Computed values

At the DFT (PBEsol) level, Sc3Y5As4P4 (space group C2/m, monoclinic) shows a bulk modulus of 91 GPa.
At the r2SCAN+rVV10 level, Pb3Te2At2 (space group C2/m, monoclinic) shows a mean electron mass of 0.24 electron masses.
According to r2SCAN meta-GGA, MoCrO3 (space group R-3c, rhombohedral) has a density of states within about 0.2 eV of the Fermi level of 0.294 states/eV per atom, a spin polarisation near the Fermi level of 99.98 % and a largest spin moment on one atom of 3.602 μB.
According to r2SCAN meta-GGA, Pd12Cu3In (space group P4/mmm) has a mean interband ε2 from 800 to 2500 nm of 38.
According to r2SCAN with HSE06 band edges, interstitial Sc in Sc11Nb3O24 (space group P1) (remark: further charges may be stable) has a transition level above valence band (+3/+2) of 3.68 eV and a transition level above valence band (+2/+1) of 4.26 eV.
According to r2SCAN meta-GGA, Rh3ErSi2 (101) (space group Imma, orthorhombic) (top layer a half-occupied layer of Rh, then 2 Si) has a surface energy of 1.92 J/m².
According to r2SCAN+rVV10, against HSE06's band edges, a Sb-for-Te substitution in AlCd2Mg4LiTe8 (space group I-4m2, tetragonal) has a defect's acceptor level, above the valence-band top of 0.77 eV, a defect's deepest level, from the nearer band edge of 0.77 eV, a peak energy of the acceptor's emission of 0.85 eV and a defect's classical barrier to capture of 0.52 eV.
At the r2SCAN meta-GGA level, NbNi3 (space group Pmmn) (+0.8% biaxial strain in the (010) plane) shows a longest distance from Nb to its first shell of neighbours of 2.631 Å and a strain normal to the (010) plane of -0.596 %.
According to r2SCAN meta-GGA, Bi2SnPt3 (space group Cmcm, orthorhombic) has a volume of 22.1 Å³ per atom.
According to r2SCAN meta-GGA, RuCoLa4 (space group P21/c, monoclinic) has a quadrupole coupling size (Ru) of 41.8 MHz and a highest NQR line (Ru) of 11.6 MHz.
According to r2SCAN+rVV10, Ba3Sb2O (space group Pbam, orthorhombic) has a hole mass (along c) of 0.43 m_e, a hole mass (along a) of 1.5 m_e and a hole mass (along b) of 2.1 m_e.
According to r2SCAN meta-GGA, LiPb2IO6 (space group C2/m) has a distance to the next valence band of 0.18 eV.
At the DFT-LDA level, PbCaTe2 (space group P4/mmm, tetragonal) shows a volume of 31.6 Å³ per atom.
According to r2SCAN+SOC, electron carriers in potassium pentafluoroantimonate(III) (space group Cmcm, orthorhombic) has a highest power factor over relaxation time (300 K) of 6.9 ×10¹⁰ W/(m K² s), a highest power factor over relaxation time (600 K) of 20 ×10¹⁰ W/(m K² s) and a highest power factor over relaxation time (900 K) of 34 ×10¹⁰ W/(m K² s).
According to r2SCAN meta-GGA, AgZr8 (space group I4/mmm, tetragonal) has a states at the Fermi level per eV per atom of its element (Zr 4d) of 1.48 and a states at the Fermi level per eV per atom of its element (Ag 4d) of 0.083.
According to r2SCAN+rVV10 shifted to the HSE06 gap, NpFrSe2 (space group P63/mmc, hexagonal) has a refractive index at long wavelengths of 2.44, an electronic permittivity of 5.95, a refractive index at 589 nm of 2.63, a birefringence at long wavelengths of 0.357, a birefringence at 589 nm of 0.435 and an onset of direct absorption at 1 per μm of 1.68 eV.
According to r2SCAN meta-GGA, ThBa3F10 (space group Cmcm, orthorhombic) has an energy above hull of 0.0 meV/atom, a cohesive energy of 5.79 eV/atom, a density of 5.76 g/cm³ and a formation energy with spin-orbit coupling of -4.298 eV/atom.
At the r2SCAN meta-GGA level, SnBa (space group Pm-3m, cubic) shows a volume of 38.2 Å³ per atom. Experiment gives SnBa (Cmcm) a volume of 38.53 Å³/atom (diffraction).
According to r2SCAN meta-GGA, YCr2C2 (space group Fddd) has a mean interband ε2 from 800 to 2500 nm of 33.
According to r2SCAN meta-GGA, Mg2Ca6P (space group Fm-3m, cubic) has an electrons per atom (filled shells, P 3p) of 5.1 and a band centre from the Fermi level (filled shells, P 3p) of -2.80 eV.
At the r2SCAN meta-GGA level, Sn2Mn3Ge (20-21) (space group P6/mmm, hexagonal) shows a work function of 4.42 eV.
At the r2SCAN meta-GGA level, Ag5IrY6 (space group Cmmm, orthorhombic) shows an absorption of a small sphere in water (400 to 700 nm) of 29 μm²/μm³ and an absorption of a small sphere in water (700 to 1350 nm) of 8.3 μm²/μm³.
According to r2SCAN+SOC, Ni2PtAu (space group P4/nmm) has a spin magnetisation of 0.41 T.
According to r2SCAN meta-GGA, GaAuSr (space group P63/mmc, hexagonal) has a resistivity times mean free path along worst axis of 13.6 ×10⁻¹⁶ Ω m².